{"compound": "GaPt5Mg", "space_group": "P4/mmm", "method": "r2SCAN", "N(E_F) including spin-orbit coupling [per eV per atom]": 0.73}
{"compound": "BiLa2N", "space_group": "P4/nmm", "method": "r2SCAN+rVV10", "calculated band gap E_g [eV]": 0.00}
{"compound": "Zn2SnTl2Te4", "space_group": "C2/m", "method": "PET-MAD-S 1.6 (machine-learned potential)", "lowest zone-centre optic mode frequency (negative when imaginary) [cm-1]": 24.45}
{"compound": "Al4Ta2C5", "space_group": "R-3m", "method": "r2SCAN", "magnetic moment per atom [μB/atom]": 0.00}
{"compound": "CdK2O2", "space_group": "Pbcn", "system": "point defect Ca_K, 1/16 substitution", "method": "r2SCAN+SOC", "substitutional energy [eV]": -1.44}
{"compound": "AlCo2Gd2", "space_group": "Immm", "method": "r2SCAN", "ΔH_f [eV/atom]": -0.23}
{"compound": "RuSrO3", "space_group": "Pnma", "method": "r2SCAN", "modulus of rigidity (G) [GPa]": 77, "experiment": "shear modulus 60.1 GPa (sound velocities)"}
{"compound": "Al7BN8", "space_group": "Cm", "system": "point defect N_Al, Wyckoff site 4b, x = 0.26, y = 0.25, z = 0.51", "method": "r2SCAN with HSE06 band edges", "remark": "further charges may be stable", "zero-phonon line for electron capture in charge state +1 [eV]": 2.56, "lattice relaxation energy for electron capture by the +1 charge state [eV]": 1.08, "mean phonon energy E_ph for capture of an electron by the +1 charge state [meV]": 74, "HR factor S, lower limit (e⁻ capture, charge state +1)": 14.6, "classical NMP barrier (e⁻ capture, initial charge state +1) [eV]": 0.51, "photoluminescence peak energy for radiative recombination of a conduction-band electron with the defect in charge state +1 [eV]": 1.48}
{"compound": "Zr6ON2", "space_group": "Pnnm", "method": "r2SCAN", "imaginary part of the interband dielectric function at 3 eV": 12, "imaginary part of the interband dielectric function at 5 eV": 7.7}
{"compound": "rhombohedral Sr3V2O8(0001) covered by orthorhombic BaTiO3(100)", "method": "r2SCAN+rVV10", "work of separation [J m-2]": 1.20, "closest atomic contact across the interface [angstrom]": 1.96, "interface dipole [eV]": 2.60}
{"compound": "C11H11FO2", "space_group": "P21", "method": "r2SCAN+rVV10", "compression modulus [GPa]": 13}
{"compound": "YPS4", "space_group": "I41/acd", "system": "point defect V_Y, 8a site at (0, 0.25, 0.38)", "method": "r2SCAN with HSE06 band edges", "remark": "further charges may be stable", "(1+/1-) charge transition level above the VBM [eV]": 1.20, "(1+/1-) charge transition level below the CBM [eV]": 2.01, "(1-/2-) charge transition level above the VBM [eV]": 1.51, "(1-/2-) charge transition level below the CBM [eV]": 1.70, "(2-/3-) charge transition level above the VBM [eV]": 1.55, "(2-/3-) charge transition level below the CBM [eV]": 1.66}